## SnCoGe (#216)
r2SCAN meta-GGA results
mean atomic volume: 17.0 Å³ per atom

## CrMo5V2 (#55)
r2SCAN meta-GGA results
mean atomic volume: 14.6 Å³ per atom

## Mg2SeTe (#122)
PET-OMAD-S (machine-learned potential) results
mean atomic volume: 29.5 Å³ per atom

## sinoite (disilicon dinitride oxide), -1.6% isotropic strain within the (100) plane
DFT (PBEsol) results
mean atomic volume: 11.7 Å³ per atom
expt.: unstrained Si2N2O (Cmc21): volume = 11.76 Å³/atom (diffraction)

## Au2Co7Y3 (#166)
HSE06 hybrid DFT results
remark: doubtful
mean atomic volume: 17.2 Å³ per atom

## Bi2Cu2InO4Te2 (I4/mmm)
r2SCAN+rVV10 results
mean atomic volume: 17.6 Å³ per atom

## Ir3SrB2 (#191)
r2SCAN meta-GGA results
mean atomic volume: 13.7 Å³ per atom

## NiIn2 (Fddd)
r2SCAN meta-GGA results
mean atomic volume: 18.3 Å³ per atom

## AgK3Te4 (#71)
r2SCAN+rVV10 results
mean atomic volume: 38.5 Å³ per atom

## La4SrSi3O13 (#173)
r2SCAN meta-GGA results
mean atomic volume: 14.1 Å³ per atom

## BVO (#160)
r2SCAN meta-GGA results
mean atomic volume: 15.4 Å³ per atom
expt.: BiVO4 (Pbcn): volume = 13.51 Å³/atom (diffraction)

## Pd2InF7 (P21/c)
r2SCAN meta-GGA results
mean atomic volume: 12.9 Å³ per atom